Simulation summary

r²SCAN run on AgCr2Se4 (Fd-3m) finished: energy above the convex hull = 0.0 meV atom⁻¹, E_coh = 3.50 eV atom⁻¹, density of states at the Fermi energy = 0.39 per eV per atom, γ_band = 6.44 mJ/(mol K²), mass density = 5.77 g/cm3
r²SCAN run on Y8SiSe3S3 (R-3m, No. 166) finished: energy above the convex hull = 14 meV atom⁻¹, E_coh = 5.48 eV atom⁻¹, density of states at the Fermi energy = 0.38 per eV per atom, γ_band = 13.3 mJ/(mol K²), mass density = 4.93 g/cm3
r²SCAN run on Hf2ZnGa (Amm2, No. 38) finished: energy above the convex hull = 37 meV atom⁻¹, E_coh = 4.66 eV atom⁻¹, density of states at the Fermi energy = 0.61 per eV per atom, γ_band = 5.72 mJ/(mol K²), mass density = 11.23 g/cm3, E_form (SOC) = -0.403 eV atom⁻¹
PBEsol+DMFT run on MnRuIr4 (P2/m, No. 10) finished: γ_el = 31.026 mJ/(mol K²)
r2SCAN+rVV10 run on Sr3PBr3 (I4_132, No. 214) finished: constant-volume heat capacity (Cv, 50 K) = 81.9 J/(mol K), constant-volume heat capacity (Cv, 100 K) = 135.1 J/(mol K), constant-volume heat capacity (Cv, 200 K) = 162.4 J/(mol K), constant-volume heat capacity (Cv, 298 K) = 168.7 J/(mol K), constant-volume heat capacity (Cv, 600 K) = 172.9 J/(mol K), constant-volume heat capacity (Cv, 1000 K) = 174.3 J/(mol K)
PBEsol+DMFT run on Co3Si (P63/mmc), +1.5% uniaxial strain along [1-100] finished: γ_el = 19.800 mJ/(mol K²)
r2SCAN, harmonic, at constant volume run on potassium metatantalate (KTaO3) (R-3, No. 148) finished: r2SCAN harmonic phonon heat capacity at 298 K = 97.0 J/(mol K) [expt.: KTaO3 (Pm-3m): heat capacity = 100 J/(mol K) (powder, 303.15 K, differential scanning calorimetry)]
PBEsol+DMFT run on TiAu2Zn (P4/mmm, No. 123) finished: γ_el = 11.008 mJ/(mol K²)
r²SCAN run on Cr (Im-3m) finished: phonon entropy at 50 K = 0.6 J/(mol K), phonon entropy at 100 K = 4.5 J/(mol K), phonon entropy at 200 K = 15.2 J/(mol K), phonon entropy at 298 K = 23.7 J/(mol K), phonon entropy at 600 K = 40.1 J/(mol K), phonon entropy at 1000 K = 52.6 J/(mol K) [expt.: standard entropy = 23.77 J/(mol K)]
r2SCAN+U run on Cs6Cr2O7 (P2_1/c, No. 14) finished: phonon entropy at 50 K = 105 J/(mol K), phonon entropy at 100 K = 236 J/(mol K), phonon entropy at 200 K = 416 J/(mol K), phonon entropy at 298 K = 538 J/(mol K), phonon entropy at 600 K = 778 J/(mol K), phonon entropy at 1000 K = 963 J/(mol K)
r²SCAN run on Y3Mg3Ir2Pt (P-62m, No. 189) finished: energy above the convex hull = 0.0 meV atom⁻¹, E_coh = 4.97 eV atom⁻¹, density of states at the Fermi energy = 0.59 per eV per atom, γ_band = 12.42 mJ/(mol K²), mass density = 8.21 g/cm3, E_form (SOC) = -0.793 eV atom⁻¹
r²SCAN run on Ca2CoIr2 (Immm, No. 71) finished: energy above the convex hull = 5 meV atom⁻¹, E_coh = 4.99 eV atom⁻¹, density of states at the Fermi energy = 0.42 per eV per atom, γ_band = 4.90 mJ/(mol K²), mass density = 8.70 g/cm3, E_form (SOC) = -0.358 eV atom⁻¹